First-principles data

trigonal Rb₂PtC₂ (101̄0)/triclinic HfZrO₄ (001) [baddeleyite (001)] stack
functional: r2SCAN+rVV10 with HSE06 band edges
valence-band offset (Rb₂PtC₂ minus HfZrO₄): 5.17 eV
conduction-band offset (Rb₂PtC₂ minus HfZrO₄): 1.29 eV

D88 Ti₅Si₃ (101̄0) on half-Heusler NbFeSb (110)
functional: r2SCAN+rVV10 with HSE06 band edges
remark: this method failed a lab check: a barrier's change between two metals on one substrate
electron injection barrier: 0.408 eV
hole injection barrier: 0.847 eV

monoclinic K₂In₃Cl₈ [C2/m, No. 12]
functional: r2SCAN+rVV10
unscreened plasma energy of the conduction electrons: 1.26 eV
lowest bare plasma energy over all polarisations: 0.07 eV
lowest-energy plasmon: 1.06 eV
threshold photon energy ħω_ib for interband absorption: 2.39 eV
above-plasmon transparency window width: 1.33 eV
solar absorptance at zero transmittance: 86 %

Ca4(CN2)N2 [Pnma], N vacancy, site 4c at 0.5 0.25 0.62
functional: r2SCAN with HSE06 band edges
remark: further charges may be stable
E_ZPL (electron capture, initial charge +2): 1.62 eV
E_rel (e⁻ capture at q = +2): 0.47 eV
average phonon energy for electron capture in charge state +2: 54 meV
Huang–Rhys factor S (lower bound, electron capture, q = +2): 8.6
luminescence peak if a centre of charge +2 captures an electron radiatively: 1.15 eV

beta-AgCuPO₄
functional: r2SCAN shifted to the HSE06 gap
refractive index at 589 nm for light polarized along a: 1.93
refractive index nb at 589 nm: 1.96
refractive index at 589 nm for light polarized along c: 2.00

LiBeP [P4/nmm]
functional: r2SCAN shifted to the HSE06 gap
refractive index for 589 nm light polarised normal to the c axis: 3.06
refractive index at 589 nm for light polarized along c: 2.90

tetragonal Cu₂MgO₄ [I4₁/a, No. 88], evaluated at temperature T = 300 K
functional: DFT (r2SCAN)
phonon thermal conductivity (κph): 6.1 W m-1 K-1
kL (no isotope scattering): 6.2 W m-1 K-1
polycrystalline lattice thermal conductivity (100 nm grain size): 4.6 W m-1 K-1
phonon thermal diffusivity Dph: 1.9 mm²/s
volumetric heat capacity at constant volume: 3.21 MJ/(m³ K)
anharmonic linewidth/frequency (heat-capacity-weighted, %): 2.2

monoclinic RbBaVSe₄ [P2₁/m, No. 11]
functional: r2SCAN+rVV10
Ba NQCC (absolute value): 33.6 MHz
highest ν_NQR(Ba): 19.4 MHz
EFG Vzz (V): -1.62 ×10²¹ V/m²
asymmetry parameter of the electric field gradient at V: 0.28
V NQCC (absolute value): 2.04 MHz
highest ν_NQR(V): 0.434 MHz

ZnS [P3m1], interstitial H, in the growth that favours it most
functional: r2SCAN with HSE06 band edges
energy of formation for net charge +1 with the electron chemical potential at the VBM: 0.41 eV
energy of formation for net charge 0 with the electron chemical potential at the VBM: 2.99 eV
energy of formation for net charge -1 with the electron chemical potential at the VBM: 4.71 eV

orthorhombic strontium plumbate
functional: HSE06, corrected for spin-orbit coupling
calculated VBM–CBM gap: 1.4 eV
experiment: band gap 1.76 eV (optical)

cubic Fe₇Pt [Im3̄m, No. 229], (100) surface plane
functional: DFT (r2SCAN)
specific surface energy: 2.5 J/m²

tetragonal TiNbF₆ [I4/mmm, No. 139]
functional: r2SCAN+U
calculated VBM–CBM gap: 0.8 eV

Sr2RhAu3Ga4 [P-4m2]
functional: DFT (r2SCAN)
average Sr Bader charge: 1.43 e
average Rh Bader charge: -0.68 e
average Au Bader charge: -1.15 e
average Ga Bader charge: 0.31 e

tetragonal La₅Ag₄In [P4/mmm, No. 123]
functional: DFT (r2SCAN)
ħω_p: 3.47 eV
root-mean-square Fermi velocity: 4.38 ×10⁵ m/s
ρ0λ product: 19.9 ×10⁻¹⁶ Ω m²
minimum plasma frequency: 3.04 eV
ħω_p (max): 3.66 eV
resistivity scaling figure of merit ρλ for the best axis: 18.2 ×10⁻¹⁶ Ω m²

tetragonal CaMgCu [P4/nmm, No. 129], gold substituting for copper (AuCu), 12.5% Au substitution
functional: PBEsol+D3(BJ)
density of electronic states g(E) within roughly 0.4 eV on either side of the Fermi level: 0.583 states/eV per atom

cubic K₃SeH [Pm3̄m, No. 221]
functional: r2SCANh
calculated smallest direct gap: 4.087 eV

triclinic Ga₃O₃N [P1, No. 1]
functional: DFT (r2SCAN)
distance to the convex hull: 82 meV/atom
cohesive energy of the solid: 4.71 eV atom⁻¹
density ρ: 4.93 g/cm³

HgVF6 [R-3]
functional: hybrid DFT (HSE06)
calculated minimum direct band gap: 3.23 eV
calculated SOC-corrected band gap: 3.19 eV

monoclinic Nb₃PtO₈ [Cm, No. 8]
functional: DFT (r2SCAN)
volume per atom: 14 Å^3/atom

Au8Ba2Bi3As [Pm]
functional: DFT-PBEsol
average nearest-neighbor distance at the 10-coordinate As site: 3.023 angstrom

monoclinic nickel phosphorus trisulfide (NiPS₃) [C2/m, No. 12]
functional: optB88-vdW
remark: in its own antiferromagnetic order
magnetic moment: 0.0 Bohr magnetons per atom

orthorhombic BaSrMgSb₂ [Cmc2₁, No. 36], free carriers (electrons)
functional: r2SCAN + spin-orbit coupling
remark: The undoped crystal's own electrons and holes change the coefficient by 10 μV/K or more up to 10¹⁸ per cm³ at 900 K, and the second set's often at heavier doping and lower temperature too. Those values hang on the gap, and on giving electrons and holes the same relaxation time. r2SCAN usually makes a gap too narrow. HSE06 gives these bands a gap of 0.86 eV
(PF/τ)_max (900 K, abs(S) ≥ 100 μV/K): 17 ×10¹⁰ W/(m K² s)

moncheite (platinum ditelluride)
functional: optB86b-vdW
density of electronic states g(E) within roughly 0.2 eV on either side of the Fermi level: 0.430 states/eV per atom
average electron speed at the Fermi level: 5.665 10⁵ m/s

monoclinic MnGe₂F₆ [P2₁/c, No. 14]
functional: r2SCAN+U
F a-axis RMS displacement at 298 K: 0.180 angstrom
u_rms(F) along b at 298 K: 0.200 angstrom
r.m.s. amplitude of thermal vibration of F along the c-axis at T = 298 K: 0.171 angstrom